[r2SCAN] BiAlTeO6 (space group P312): shear modulus = 77 GPa, Young's modulus E = 199 GPa
[r2SCAN] YCuAs2 (space group P4/nmm), (101) surface: electron work function = 4.54 eV
[r2SCAN] NaPd3Ge2 (sodium palladium germanide) (space group Imma) (remark: metallic, and in good metals electrons carry most of the heat): bulk modulus divided by modulus of rigidity = 2.55, speed of sound (longitudinal) = 4.52 km/s, transverse elastic wave velocity v_t = 2.29 km/s, average acoustic velocity = 2.57 km/s, θ_D = 294 K, minimum lattice contribution to the thermal conductivity = 0.75 W/(m·K)
[r2SCAN] BaPdIn (space group C2/m): average Bader charge of Ba = 1.21 e, average Bader charge of Pd = -0.91 e, average Bader charge of In = -0.31 e
[r2SCAN] TaPtGa (space group F-43m) (remark: doubtful): harmonic average of the effective mass of holes over crystal directions = 0.494 mₑ
[r²SCAN+rVV10] antiperovskite Pr3InN: real permittivity ε′ at 633 nm = 4.4, optical dielectric constant (imaginary part, 633 nm) = 32
[PET-OMat-S (machine-learned potential)] Ag2InAlSeS3 (space group P1): lowest zone-center optical phonon frequency (negative if imaginary) = 30.75 cm^-1
[PBEsol] MgBeCd4Se2Te4 (space group C2), [010] axis strained by +2%, remaining dimensions unchanged: lowest zone-center optical phonon frequency (negative if imaginary) = 36.03 cm^-1
[r2SCAN] Pt5Cu intermetallic (space group Cmmm): CIE 1976 lightness = 89, CIE a* = 0.00, b* value = 4, CIELAB chroma = 4
[r²SCAN with HSE06 band edges] crystalline Ta on amorphous ZrO2 with 2 O/nm² between them (remark: a learned potential made the glass; doubtful): hole Schottky barrier = 3.988 eV
[r2SCAN] Zr3SnO8 (zirconium tin oxide) (space group P-43m), absolute temperature 300 K: phonon frequency at which cumulative κ_lat reaches 50% of the total = 102 cm^-1, phonon frequency at which cumulative κ_lat reaches 90% of the total = 296 cm^-1
[r2SCAN] La2MgNi9 intermetallic (space group R3m): average Bader charge of La = 1.29 e, average Bader charge of Mg = 1.54 e, average Bader charge of Ni = -0.46 e
[r²SCAN+rVV10 with HSE06 band edges] tetragonal ZnGa2S4 (100) grown on cubic ZnS (100): valence band offset (film relative to the substrate) = -0.22 eV, conduction band offset (film relative to the substrate) = -0.05 eV
[r2SCAN] α-NbO2: heat of formation = -2.80 eV/atom [experiment: formation enthalpy -796.2 kJ/mol (298 K)]
[r2SCAN] K2Cu2NpS4 (potassium copper neptunium sulfide) (space group C2/m): conduction-band density-of-states effective mass = 2.8 mₑ, effective DOS N_c (T = 300 K) = 1.2e+20 cm⁻³, energy offset of the next same-spin conduction band = 0.01 eV, energy distance to the bottom of the conduction band of opposite spin = 0.74 eV, hole eff. mass = 1.1 mₑ, m*_DOS,h = 1.9 mₑ
[r2SCAN] Ag3In2(AsO4)3 (space group C2/c): C11 = 131 GPa, C12 = 53.7 GPa, C13 = 77.9 GPa, C22 = 132 GPa, C23 = 69.3 GPa, C33 = 169 GPa
[r2SCAN] Be4MoO7 (beryllium molybdenum oxide) (space group P63mc): magnetic moment per atom = 0.00 μB/atom
[r²SCAN+rVV10] BaCoF4 (space group Cmc21): a = 4.201 Å, lattice constant b = 14.301 Å, c = 5.789 Å [experiment: a = 4.21 Å (on the paper's own axes)]
[r2SCAN] CuSbS2 (space group Pnma): magnetic moment per atom = 0.00 μB/atom
[PBEsol] InGaAlP3 (space group Cmc21): lowest zone-center optical phonon frequency (negative if imaginary) = 51.49 cm^-1
[r²SCAN+rVV10] VNi intermetallic (space group P21/m), -0.8% uniaxial strain parallel to [010]: cell volume per atom = 11.5 Å3/atom
[r²SCAN+rVV10] La2CuScTe5 (space group Cmc21): Sc quadrupolar coupling constant C_Q (absolute value) = 8.11 MHz, position of the highest-frequency peak in the scandium NQR spectrum = 1.72 MHz
[SevenNet-0 (machine-learned potential)] RuSb (ruthenium antimonide) (space group Pnma): heat of formation = -0.17 eV/atom
[PBEsol + SOC] ZrPtCu4 (space group F-43m): ħΩ_p = 2.3 eV, Fermi-surface rms of the electron group velocity = 0.34 ×10⁶ m/s, logarithmic average phonon frequency ω_log = 15 meV, α²F(ω)/ω-weighted RMS phonon energy = 17 meV, λ⟨ω²⟩ = 42 meV², phonon energy at 50% of the integrated e-ph coupling strength λ = 14 meV
[r2SCAN] La2AgGa10 (space group I4/mmm): Im ε_inter at ħω = 0.5 eV = 86, Im ε_inter at ħω = 0.75 eV = 45, Im ε_inter at ħω = 1 eV = 39, Im ε_inter at ħω = 1.25 eV = 39, Im ε_inter at ħω = 1.5 eV = 34, Im ε_inter at ħω = 2 eV = 29
[r²SCAN+rVV10] Cs3Y3HfS8 (cesium yttrium hafnium sulfide) (space group R-3m): hole effective mass in the ab plane = 0.63 mₑ, m_h* (∥ c) = 14 mₑ
[LDA (VWN)] SbNiF6 (space group R-3), at a pressure of 4.5 GPa: DOS near E_F (about ±0.2 eV) = 0.329 states/eV per atom, spin polarization ratio near the Fermi energy = -67.81 %, maximum site-projected spin moment = 1.427 μB
[r2SCAN] ZrMn6Sn6 intermetallic (space group P6/mmm): Zr root mean square displacement (1D RMSD) at 0 K = 0.041 Å, Mn root mean square displacement (1D RMSD) at 0 K = 0.046 Å, Sn root mean square displacement (1D RMSD) at 0 K = 0.038 Å
[r2SCAN] SrIrAgGe (space group P4/nmm): density of states at the Fermi level with spin-orbit coupling = 0.42 per eV per atom
[r²SCAN+U] BaLaMnNbO6 (space group P1): Nb–O nearest-neighbor distance = 1.96 Å, Mn–O nearest-neighbor distance = 2.15 Å, La–O nearest-neighbor distance = 2.43 Å, Ba–O nearest-neighbor distance = 2.61 Å
[HSE06] Ni2CrTi3(PO4)6 (space group R3): size of the largest magnetic moment inside any chromium atomic sphere = 2.42 μB, size of the largest magnetic moment inside any nickel atomic sphere = 1.78 μB, size of the largest magnetic moment inside any titanium atomic sphere = 0.69 μB
[r2SCAN] CaNbVIr2 intermetallic (space group I-4m2): plasma frequency ω_p = 3.11 eV, r.m.s. Fermi speed = 3.37 ×10⁵ m/s, ρ·λ = 18.6 ×10⁻¹⁶ Ω m², minimum plasma frequency = 3.10 eV, largest principal plasma frequency = 3.14 eV, ρλ product along the best axis = 16.1 ×10⁻¹⁶ Ω m²